First-principles data

Q: What does r²SCAN give for PtIrGeSi3 [Cm]?
A: The cell parameter a is 7.042 Å, the b is 4.077 Å, the c-axis length is 7.132 Å, the D$_{calc}$ is 9.367 g/cm3, the average nearest-neighbor distance ⟨d$_{NN}$⟩ is 2.470 Å and the Pt–neighbour distance averaged over the 8 closest atoms is 2.516 Å.

Task: estimate the r²SCAN result for Ti2Co4Al3 [P-3m1].
Answer: ⟨V$_{Bader}$⟩(Ti) 9.6 Å3, ⟨V$_{Bader}$⟩(Co) 17.4 Å3 and ⟨V$_{Bader}$⟩(Al) 8.8 Å3

Q: What does r²SCAN give for Sr$_{3}$PbO [P6$_{3}$/mmc]?
A: The theoretical band gap is 0.99 eV.

Q: What does r²SCAN give for BaMg$_{2}$Au$_{4}$Al [R-3m]?
A: The unscreened Drude plasma energy is 4.68 eV, the minimum unscreened plasma energy over polarizations is 3.00 eV, the plasmonic quality factor −ε$_{1}$/ε$_{2}$ at 633 nm is 0.47, the solar absorptance of an opaque sample is 32 %, the daylight transmittance of a 10 nm film is 20 % and the hyperbolic bandwidth is 0.00 eV.

Q: What does HSE06 with spin–orbit coupling give for electrons in fergusonite LaNbO4 [C2/c]?
A: The maximum power factor divided by relaxation time at 300 K is 14 ×10¹⁰ W/(m K² s), the maximum power factor divided by relaxation time at 600 K is 34 ×10¹⁰ W/(m K² s) and the maximum power factor divided by relaxation time at 900 K is 42 ×10¹⁰ W/(m K² s).

Task: estimate the r²SCAN result for SrAl$_{2}$Sn$_{2}$ [P-3m1].
Answer: ε$_{2}$ at 3 eV excluding the intraband (Drude) term 23 and ε$_{2}$ at 5 eV excluding the intraband (Drude) term 6.1

Q: What does DFT-LDA give for Nb$_{6}$Co$_{2}$BiSb [Pm]?
A: The theoretical band gap is 0.00 eV.

Q: What does r²SCAN+rVV10 give for NaMgIn$_{2}$Cl$_{5}$ [Cmc2$_{1}$]?
A: The E$_{hull}$ is 62 meV atom⁻¹, the cohesive energy E$_{c}$ is 3.25 eV per atom and the D$_{calc}$ is 3.18 g/cm3.

Task: estimate the r²SCAN+SOC result for Pt$_{7}$Al [Fm-3m] (uniaxial [111] strain of +3%).
Answer: theoretical band gap 0.00 eV

Task: estimate the r²SCAN result for γ′-TiCo$_{3}$.
Answer: D$_{calc}$ 8.08 g/cm3, cohesive energy E$_{c}$ 4.88 eV per atom and density of states at the Fermi level 0.85 per eV per atom

Task: estimate the r²SCAN+U result for MnGa$_{2}$MoO$_{8}$ [Cmmm].
Answer: mean-field estimate of the ordering temperature 15 K and Curie-Weiss temperature θ$_{CW}$ -16 K

Q: What does r²SCAN give for Ni$_{2}$RhZn [Cmmm]?
A: The Curie temp. is 118 K, the mean-field estimate of the ordering temperature is 151 K, the Curie-Weiss temperature θ$_{CW}$ is 151 K and the width of the magnon spectrum is 390 meV.

Q: What does r²SCAN with spin–orbit coupling give for CaBiCuS3 [P21/m] (remark: The undoped crystal's own electrons and holes change the coefficient by 10 μV/K or more up to 10¹⁹ per cm³ at 600 K and up to 10²⁰ at 900 K, and the second set's often at heavier doping and lower temperature too. Those values, of which some even have their sign reversed, hang on the gap, and on giving electrons and holes the same relaxation time. r2SCAN usually makes a gap too narrow. HSE06 gives these bands a gap of 1.22 eV)?
A: The undoped Seebeck coefficient along the third-best conducting direction at 300 K is -845 μV/K, the undoped Seebeck coefficient along the third-best conducting direction at 600 K is -534 μV/K and the undoped Seebeck coefficient along the third-best conducting direction at 900 K is -366 μV/K.

Q: What does r²SCAN give for La$_{2}$O$_{2}$(SeO$_{3}$) [Pc]?
A: The electron–LO-phonon coupling constant α$_{e}$ is 7.56 and the mean polar LO phonon energy is 46 meV.

Q: What does r²SCAN give for Hf$_{4}$C$_{2}$Sb [Cmcm]?
A: The Hf 5d contribution to N(E$_{F}$) in states per eV per Hf atom is 0.39, the C 2p contribution to N(E$_{F}$) in states per eV per C atom is 0.056, the Sb 5s contribution to N(E$_{F}$) in states per eV per Sb atom is 0.004 and the Sb 5p contribution to N(E$_{F}$) in states per eV per Sb atom is 0.040.

Q: What does HSE give for platinum at an interstitial site in a-Si$_{42.86}$N$_{57.14}$ (at.%) (remark: this method missed its lab check in oxides; a learned potential made the glass)?
A: The σ of the vertical level E − E$_{V}$ over sites, q = +2 → +1 is 0.55 eV, the σ of the vertical level E − E$_{V}$ over sites, q = +1 → 0 is 0.44 eV, the σ of the vertical level E − E$_{V}$ over sites, q = 0 → +1 is 0.18 eV and the σ of the vertical level E − E$_{V}$ over sites, q = -1 → 0 is 0.43 eV.

Q: What does r²SCAN give for Pd$_{6}$Cu$_{2}$Sb [C2/m]?
A: The cell volume per atom is 14.9 A^3/atom.

Task: estimate the r²SCAN+rVV10 result for Sr$_{3}$Ir [Cmcm].
Answer: product of resistivity and electron mean free path along the least favourable axis 43.7 ×10⁻¹⁶ Ω m²

Q: What does r²SCAN shifted to the HSE06 gap give for Zr$_{4}$O$_{5}$N$_{2}$ [I4cm]?
A: The refractive index in the long-wavelength limit is 2.35, the high-frequency dielectric constant is 5.53, the n at 589 nm is 2.43, the long-wavelength refractive-index anisotropy is 0.004, the birefringence at 589 nm is 0.001 and the constringence is 25.

Q: What does HSE give for dysprosium diselenide [P4/nmm] (remark: 4f levels left out)?
A: The theoretical band gap is 0.00 eV.

Q: What does r²SCAN+rVV10 give for CdZn$_{2}$Se$_{3}$ [Cc]?
A: The ⟨V$_{Bader}$⟩(Cd) is 21.5 Å3, the ⟨V$_{Bader}$⟩(Zn) is 14.7 Å3 and the ⟨V$_{Bader}$⟩(Se) is 31.6 Å3.

Q: What does r²SCAN with HSE06 band edges give for a gallium self-interstitial in InGa$_{3}$O$_{6}$ [Cm] (remark: further charges may be stable; The perfect crystal gains by a distortion that a defect or a carrier set off in another calculation, so it is probably unstable at 0 K, and these numbers are for the undistorted form)?
A: The (3+/2+) triple donor level above the valence band is 3.18 eV, the (3+/2+) triple donor level below the conduction band is 0.17 eV, the (2+/+) double donor level above the valence band is 3.27 eV, the (2+/+) double donor level below the conduction band is 0.08 eV, the (+/0) donor level above the valence band is 3.33 eV and the (+/0) donor level below the conduction band is 0.02 eV.

Q: What does r²SCAN with spin–orbit coupling give for valence-band holes in 3R-molybdenum sulfide selenide (remark: The undoped crystal's own electrons and holes change the coefficient by 10 μV/K or more up to 10¹⁸ per cm³ at 900 K, and the second set's often at heavier doping and lower temperature too. Those values hang on the gap, and on giving electrons and holes the same relaxation time. r2SCAN usually makes a gap too narrow. HSE06 gives these bands a gap of 1.33 eV)?
A: The maximum power factor divided by relaxation time at 300 K is 3.9 ×10¹⁰ W/(m K² s), the maximum power factor divided by relaxation time at 600 K is 11 ×10¹⁰ W/(m K² s) and the maximum power factor divided by relaxation time at 900 K is 20 ×10¹⁰ W/(m K² s).

Task: estimate the r²SCAN+U result for CeInCl$_{4}$ [C2/c].
Answer: electron occupation of the 3p subshell per chlorine atom 5.4 and VBM-referenced center of mass of the occupied Cl 3p partial DOS -2.89 eV

Q: What does r²SCAN give for Zr$_{3}$MnSi$_{2}$ [Pnma]?
A: The Zr 4d contribution to N(E$_{F}$) in states per eV per Zr atom is 0.70, the Mn 3d contribution to N(E$_{F}$) in states per eV per Mn atom is 0.71 and the Si 3p contribution to N(E$_{F}$) in states per eV per Si atom is 0.14.

Q: What does r²SCAN give for Heusler Ni$_{2}$CuSn (uniaxial [110] strain of +2%)?
A: The D$_{calc}$ is 9.596 g/cm3, the average nearest-neighbor distance ⟨d$_{NN}$⟩ is 2.561 Å, the shortest bond length from Sn to its first coordination sphere is 2.563 Å, the maximum distance from Sn to its first-shell neighbors is 2.567 Å and the average strain perpendicular to the loading direction is -0.868 %.

Task: estimate the HSE result for Ag$_{2}$Co$_{3}$(P$_{2}$O$_{7}$)$_{2}$ [P-1].
Answer: high-frequency dielectric constant 3.15, RI 1.77, birefringence magnitude 0.022, reflectance in the transparent region below the gap 0.078 and high-frequency polarizability α$_{∞}$ 26.2 Å³ per formula unit

Task: estimate the r²SCAN result for Tb$_{4}$FeGa$_{12}$ [Im-3m].
Answer: cell volume per atom 18.4 A^3/atom
Experiment gives Tb4FeGa12 (Im-3m) a volume of 18.45 Å³/atom (298 K, diffraction).

Task: estimate the r²SCAN result for LiPtBe$_{4}$ [F-43m].
Answer: perceptual lightness L* 66, a* (CIELAB colour) 0.00, CIELAB b* -5 and chroma (C*$_{ab}$) 5

Task: estimate the r²SCAN+U result for AgMo$_{3}$O$_{6}$(PO$_{4}$)$_{2}$ [P2$_{1}$/m].
Answer: P a-axis RMS displacement at 298 K 0.084 Å, RMS atomic displacement (P, b axis, 298 K) 0.076 Å, 298 K rms displacement ⟨u_c²⟩^(1/2) of phosphorus atoms 0.073 Å, O a-axis RMS displacement at 298 K 0.114 Å, RMS atomic displacement (O, b axis, 298 K) 0.123 Å and 298 K rms displacement ⟨u_c²⟩^(1/2) of oxygen atoms 0.109 Å

Q: What does RPA@r²SCAN give for Ti$_{2}$MoAl [P4/mmm]?
A: The E$_{f}$ is -0.31 eV per atom.

Q: What does r²SCAN+rVV10 give for selenium tetrafluoride [P2$_{1}$2$_{1}$2$_{1}$]?
A: The electron occupation of the 4p subshell per selenium atom is 1.7, the VBM-referenced center of mass of the occupied Se 4p partial DOS is -5.47 eV, the electron occupation of the 2p subshell per fluorine atom is 5.4 and the VBM-referenced center of mass of the occupied F 2p partial DOS is -3.13 eV.